Simulation summary

| Crystal | Space group | Case | Theory | Remark | Result | measured |
|---|---|---|---|---|---|---|
| wadsleyite (magnesium orthosilicate) | No. 74 | antisite silicon on the magnesium sublattice (SiMg), 8g site at (0.25, 0.63, 0.25) | r2SCAN with HSE06 band edges | further charges may be stable | (2+/0) thermodynamic transition level above the valence band edge 4.71 eV; (2+/0) thermodynamic transition level below the conduction band edge 1.92 eV | - |
| Y4Cu5Zn3 | Pm | - | r²SCAN | - | average Y Bader charge 1.62 e; average Cu Bader charge -0.91 e; average Zn Bader charge -0.64 e | - |
| Sr2MgBi2 | Cmc21 | (110) surface, 14.1 Å film | GGA-PBEsol | - | γ$_{surf}$ 0.76 J m-2 | - |
| manganese bismuth selenide | No. 12 | - | r2SCAN with spin–orbit coupling | - | orbital moment μ$_L$ of Bi for b-axis magnetisation -0.002 Bohr magnetons | - |
| CdAl4P4Se | R3m | - | GGA-PBEsol | - | wavenumber of the lowest-lying optical phonon at the Brillouin zone centre (negative if imaginary) 39.04 cm⁻¹; direction-averaged optical dielectric constant 8.209; polarization-averaged long-wavelength refractive index 2.865; birefringence n$_∥$ − n$_⊥$ relative to the optic axis 0.070 | - |
| CrO$_8$Pt$_3$ | No. 186 | T = 600 K | r²SCAN | - | phonon frequency at which cumulative κ$_{lat}$ reaches 50% of the total 69 cm⁻¹; phonon frequency at which cumulative κ$_{lat}$ reaches 90% of the total 181 cm⁻¹ | - |
| MgO$_2$Zn | No. 156 | chlorine substitutional on oxygen (ClO), 1a (0, 0, 0.61) | r2SCAN with HSE06 band edges | - | (1+/0) thermodynamic transition level above the valence band edge 3.46 eV; (1+/0) thermodynamic transition level below the conduction band edge 0.08 eV | - |
| Ba2AgAuO4 | C2/m | on the lattice of Sr2AgAuO4 | GGA-PBEsol | - | wavenumber of the lowest-lying optical phonon at the Brillouin zone centre (negative if imaginary) 27.87 cm⁻¹; direction-averaged optical dielectric constant 6.240; polarization-averaged long-wavelength refractive index 2.498 | - |
| potassium hexafluorostannate | No. 225 | - | HSE06@PBE | - | calculated minimum direct band gap 7.928 eV | - |
| Sc on ZnSe(110) | - | - | r²SCAN | - | interface energy -3.01 J m-2 | - |
| scheelite-type BaMoO4 | I41/a | Zr substituting for Mo, 1 in 4 | GGA-PBEsol | - | calculated largest E$_g$ near the Fermi energy 3.485 eV; calculated energy separation between the highest filled and lowest empty states 0.000 eV | undoped BaMoO4 (I41/a): band gap 4.43 eV (Urbach fit of absorption edge) |
| Bi$_2$Pd$_5$Te$_2$ | No. 187 | - | r2SCAN+rVV10 | - | crystal density 10.57 g/cm3; energy above the convex hull of competing phases 76 meV/atom; atomization energy per atom 3.84 eV per atom; electronic density of states at the Fermi level N(E$_F$) 0.47 per eV per atom | - |
| Cu$_2$Ga$_2$S$_3$Se | No. 5 | - | perturbation theory (r2SCAN) | - | ε$_∞$ used in AMSET 7.9 | - |
| Ca$_4$PtZn$_3$ | No. 25 | - | r²SCAN | - | elastic stiffness C11 49.8 GPa; elastic stiffness C12 29.8 GPa; elastic stiffness C13 31.1 GPa; elastic stiffness C22 71.6 GPa; elastic stiffness C23 31.4 GPa; elastic stiffness C33 60.3 GPa | - |
| Ba4B2ON4 | Cmce | Co on Ba's site, site 8f at 0 0.19 0.31 | r2SCAN with HSE06 band edges | - | (1−/2−) thermodynamic transition level above the valence band edge 3.12 eV; (1−/2−) thermodynamic transition level below the conduction band edge 0.88 eV; (2−/3−) thermodynamic transition level above the valence band edge 3.95 eV | - |
| LaZn3As3 | Pnma | - | r²SCAN | - | rms atomic displacement of lanthanum per Cartesian direction at 298 K 0.100 Å; rms atomic displacement of zinc per Cartesian direction at 298 K 0.110 Å; rms atomic displacement of arsenic per Cartesian direction at 298 K 0.092 Å | - |